First-principles data

MgHgTe$_2$ (R3m) | HSE06 hybrid DFT | computed direct band gap 1.03 eV
SnP$_4$O$_{12}$ (C2/c) | HSE06 hybrid DFT | computed direct band gap 5.75 eV | computed energy gap including spin-orbit interaction 5.75 eV | computed direct gap E$_g$,dir with spin-orbit coupling included 5.75 eV
Ge2BiSb3Te8 (Cm), neutral Te vacancy (site 7 of 8), 42-atom cell, from the pure elements | r2SCAN meta-GGA (remark: doubtful: it includes the strain energy of another functional's geometry) | formation enthalpy 1.38 eV
SrPdO$_3$ (P6$_3$mc) | r2SCAN meta-GGA | strontium electric field gradient (V$_{zz}$) 2.52 ×10²¹ V/m² | asymmetry parameter η of the Sr EFG tensor 0.00 | unsigned quadrupole coupling constant (QCC) of Sr 18.6 MHz | highest NQR transition frequency for Sr 3.10 MHz | oxygen electric field gradient (V$_{zz}$) -12.8 ×10²¹ V/m² | asymmetry parameter η of the O EFG tensor 0.21
Li$_2$Mg$_2$(SO$_4$)$_3$ (Pbcn), point defect Mg$_\text{i}$, under the most favorable growth conditions for the defect | r²SCAN with HSE06 band edges (remark: further charges may be stable) | formation energy (E$_F$ = E$_g$/2) 3.40 eV
BiPdScSe$_3$ (P2$_1$/m) | r²SCAN+rVV10 | effective mass of electrons 0.57 m₀
Cd2SnAs4 (Pnma) | r²SCAN+rVV10 | cadmium electric field gradient (V$_{zz}$) 8.37 ×10²¹ V/m² | asymmetry parameter η of the Cd EFG tensor 0.33 | tin electric field gradient (V$_{zz}$) -2.61 ×10²¹ V/m² | asymmetry parameter η of the Sn EFG tensor 0.18
RbV$_2$AsO$_8$ (P$\bar{3}$) | r²SCAN shifted to the HSE06 gap | n(E ⊥ c) at 589 nm 1.93 | refractive index n in the crystallographic c direction at λ = 589 nm 2.01
LiCaAs (P6$_3$/mmc) | r²SCAN+rVV10 | total magnetic moment per atom 0.00 μB per atom
NaSCN·2H$_2$O (P$\bar{1}$) | r²SCAN+rVV10 | elastic stiffness C11 29.3 GPa | elastic stiffness C12 12.3 GPa | elastic stiffness C13 12.0 GPa | elastic stiffness C22 28.9 GPa | elastic stiffness C23 14.3 GPa | elastic stiffness C33 34.4 GPa
V$_2$WMo (F$\bar{4}$3m) | r2SCAN meta-GGA | total magnetic moment per atom 0.00 μB per atom
cubic LaMg$_2$(100) on top of rock-salt MgO(100) | r²SCAN+rVV10 with HSE06 band edges (remark: this method failed a lab check: a barrier's change between two metals on one substrate) | φ$_{Bn}$ 2.31 eV | φ$_{Bp}$ 4.39 eV
La$_4$Sn$_2$Si (C2/m) | r2SCAN meta-GGA | La 5d projected DOS at the Fermi level (states/eV per La atom) 0.65 | La 4f projected DOS at the Fermi level (states/eV per La atom) 0.045 | Sn 5s projected DOS at the Fermi level (states/eV per Sn atom) 0.010 | Sn 5p projected DOS at the Fermi level (states/eV per Sn atom) 0.11 | Si 3p projected DOS at the Fermi level (states/eV per Si atom) 0.12
CaZrGeO$_5$ (P$\bar{1}$), point defect H$_\text{i}$ | r²SCAN with HSE06 band edges | (+/-) CTL above the VBM 4.32 eV | (+/-) CTL below the CBM 1.35 eV
potassium octahydrotriborate (KB$_3$H$_8$) (Cmcm) | r2SCAN meta-GGA | conduction-band effective mass along a 0.84 m₀ | effective mass of electrons along the crystallographic c axis 1.4 m₀ | m$_e$* along b 1.9 m₀
aluminum hydride (AlH$_3$) (R$\bar{3}$c) | HSEsol | computed direct band gap 3.76 eV [lab value: optical gap 3.72 eV (powder, UV-vis diffuse reflectance absorption edge)]